Ba3Sn2O7 (space group I4/mmm); TASK; excess of the minimum direct energy gap over Eg (DFT, TASK functional): 0.32 eV
non-crystalline In40O60, Nb substitutional on In (NbIn), mean over sites, Fermi level at the valence band's top, against bcc Nb and tetragonal In; r2SCAN (remark: the same calculation in HSE06 failed its lab check; a learned potential made the glass; only 1 of 6 sites gave a value); ΔHf of the defect, charge state 0: -2.37 eV
non-crystalline Se50S28Ge17Ag5; r2SCAN+rVV10 (remark: a learned potential made the glass); mass density ρm: 3.91 g/cm3
Ba2SrAl2As4 (space group C2/m); r2SCAN + spin-orbit coupling (remark: The undoped crystal's own electrons and holes change the coefficient by 10 μV/K or more up to 10¹⁸ per cm³ at 600 K and up to 10¹⁹ at 900 K, and the second set's often at heavier doping and lower temperature too. Those values, of which some even have their sign reversed, hang on the gap, and on giving electrons and holes the same relaxation time. r2SCAN usually makes a gap too narrow. HSE06 gives these bands a gap of 0.76 eV); ratio of electrical conductivity to relaxation time along the highest-conductivity axis at 300 K without doping: 0.00014 ×10¹⁸ per Ω m s; ratio of electrical conductivity to relaxation time along the highest-conductivity axis at 600 K without doping: 0.071 ×10¹⁸ per Ω m s; ratio of electrical conductivity to relaxation time along the highest-conductivity axis at 900 K without doping: 0.77 ×10¹⁸ per Ω m s; undoped conductivity-to-relaxation-time ratio in the second most conductive principal direction at 300 K: 7.5e-05 ×10¹⁸ per Ω m s; undoped conductivity-to-relaxation-time ratio in the second most conductive principal direction at 600 K: 0.032 ×10¹⁸ per Ω m s; undoped conductivity-to-relaxation-time ratio in the second most conductive principal direction at 900 K: 0.28 ×10¹⁸ per Ω m s
non-crystalline La2O3-doped Al2O3 (20 mol% La2O3); r2SCAN+rVV10 (remark: a learned potential made the glass); Cahill-Pohl lower limit to the thermal conductivity at 300 K: 1.1 W/mK; Cahill–Pohl κ_min in the high-temperature limit: 1.4 W/mK; longitudinal sound velocity vl: 6.44 km s⁻¹; transverse sound velocity vt: 3.37 km s⁻¹
Na2TaBiO6 (space group R3); PBEsol; Debye temperature from elastic wave velocities: 440.7 K
stannite Cu2HgSnSe4 (space group I-42m); HSE06; calculated band gap: 0.31 eV; vs observed: band gap = 0.17 eV (tetragonal)
cubic NbN(100) on a PbCl2(100) substrate; r2SCAN+rVV10; shortest interatomic distance across the interface: 2.48 angstrom; interface dipole (ID): -2.39 eV
CoGaCrO4 (space group P4_122); r2SCAN+U and HSE06; frequency of the highest polar LO mode: 699 cm^-1
Y4Ni3Si (space group Pmm2); r2SCAN; Y 4d contribution to N(EF) in states per eV per Y atom: 0.72; Ni 3d contribution to N(EF) in states per eV per Ni atom: 0.35; Si 3p contribution to N(EF) in states per eV per Si atom: 0.45
CaLaAl4 (space group F-43m); r2SCAN; average volume per atom: 21.9 Å³/atom
RbBiBe2Cl8 (space group R-3); r2SCAN shifted to the HSE06 gap + spin-orbit coupling; static index of refraction (electronic only): 1.91; electronic contribution to the dielectric constant: 3.64; optical constant n at 589 nm: 1.98; optical birefringence (λ → ∞): 0.022; Δn at 589 nm: 0.032; Abbe no.: 15
Nb(S2)(P2S6) (space group Cmce); r2SCAN+rVV10; shear modulus: 10.9 GPa; Young's modulus E: 26.4 GPa; Poisson's coefficient ν: 0.21; crystallographic density Dx: 2.43 g/cm3; incompressibility K: 10.1 GPa; universal anisotropy index (5G_V/GR + KV/KR − 6): 4.7
Ca2NiRh4B4 (space group Fmmm); r2SCAN; L* value: 77; a* value: 2; b*: 8; C*: 8
ordered BeSiAs1.5P0.5 (space group C2), at 600 K; r2SCAN; frequency below which phonons contribute 50% of κL in 100 nm grains: 101 cm^-1; frequency below which phonons contribute 90% of κL in 100 nm grains: 170 cm^-1
ordered MoSe1.5S0.5 (space group P-6m2); r2SCAN + spin-orbit coupling (remark: The undoped crystal's own electrons and holes change the coefficient by 10 μV/K or more up to 10¹⁹ per cm³ at 600 K and up to 10¹⁹ at 900 K, and the second set's often at heavier doping and lower temperature too. Those values, of which some even have their sign reversed, hang on the gap, and on giving electrons and holes the same relaxation time. r2SCAN usually makes a gap too narrow); relaxation-time-normalized electrical conductivity of the undoped crystal parallel to the a axis at 300 K: 0.00080 ×10¹⁸ per Ω m s; relaxation-time-normalized electrical conductivity of the undoped crystal parallel to the a axis at 600 K: 0.11 ×10¹⁸ per Ω m s; relaxation-time-normalized electrical conductivity of the undoped crystal parallel to the a axis at 900 K: 0.71 ×10¹⁸ per Ω m s
C2H7N4SBr (space group P-1); r2SCAN+rVV10; CBM effective mass: 6.90 m0
RbK2CeI6 (space group R3); r2SCAN+U; saturation magnetization: 0.023 T
Cs3Sr2H7 (space group I4/mmm); r2SCAN, of the electrons alone, at long wavelengths; refraction index: 1.719; Δn: 0.002
Zr2Ru (space group P4/mmm); r2SCAN; interband contribution to ε2 at 0.5 eV: 64; interband contribution to ε2 at 0.75 eV: 54; interband contribution to ε2 at 1 eV: 33; interband contribution to ε2 at 1.25 eV: 37; interband contribution to ε2 at 1.5 eV: 35; interband contribution to ε2 at 2 eV: 23
zincospiroffite (Zn2Te3O8), (201) facet, Te termination above O, O, 2 O and Zn; r2SCAN; unoccupied surface-state position below the conduction band edge: 0.13 eV; mean tensile surface stress (τ11 + τ22)/2: 0.1 N/m
ordered CdGeAs1.5P0.5 (space group C2), P vacancy (VP); r2SCAN+rVV10 with HSE06 band edges; unpaired-spin count for q = 0: 1; unpaired-spin count for q = -1: 0.00
WMo (space group P21/m); r2SCAN; reflectivity at 450 nm: 56 %; reflectivity at 550 nm: 58 %; reflectivity at 633 nm: 57 %; reflectivity at 650 nm: 57 %
C8H12N4 (space group P-1), at 1 GPa; HSE06+D3(BJ); calculated band gap: 4.75 eV
Mg3LaY2Ir3 (space group Amm2); PET-OMat-S (machine-learned potential); compression modulus: 87 GPa
magnesium germanium arsenide (MgGeAs2) (space group P3m1); r2SCAN+rVV10; average volume per atom: 23.4 Å³/atom
ZrMoO5 (space group C2/c); r2SCAN; 44 component of the elastic stiffness tensor in Voigt notation: 17.7 GPa; 55 component of the elastic stiffness tensor in Voigt notation: 72.3 GPa; 66 component of the elastic stiffness tensor in Voigt notation: 24.6 GPa; 15 component of the elastic stiffness tensor in Voigt notation: 28.8 GPa; 25 component of the elastic stiffness tensor in Voigt notation: 0.3 GPa; 35 component of the elastic stiffness tensor in Voigt notation: -44.0 GPa
bilayer Mo6AgTe6; r2SCAN+rVV10; perpendicular interlayer spring constant per unit area (k⊥): 43.5 GPa/nm; interlayer sliding stiffness: 18.5 GPa/nm; interlayer gap d_gap (nucleus to nucleus): 1.443 angstrom
NiSi2(110) contact to SiC2N4(110); r2SCAN+rVV10 with HSE06 band edges (remark: this method failed a lab check: a barrier's change between two metals on one substrate); n-type Schottky barrier: 2.76 eV; p-type Schottky barrier: 2.80 eV
BiTh3Te2 (space group P4/mmm), temperature: 1200; PET-MAD, by classical dynamics at 300 K; linear expansion coefficient α at 300 K from uMLIP molecular dynamics: 15.1 10⁻⁶/K
wurtzite ZnS (space group P63mc), +2.25% shear strain between [0001] and [1-100]; SG4; total (electronic + ionic) dielectric constant: 8.8; vs observed: unstrained ZnS (F-43m): static permittivity = 8.9 (300 K, oscillator fit to infrared reflectivity)
AuScS2 (space group R-3m); r2SCANh; ΔEf: -1.44 eV/atom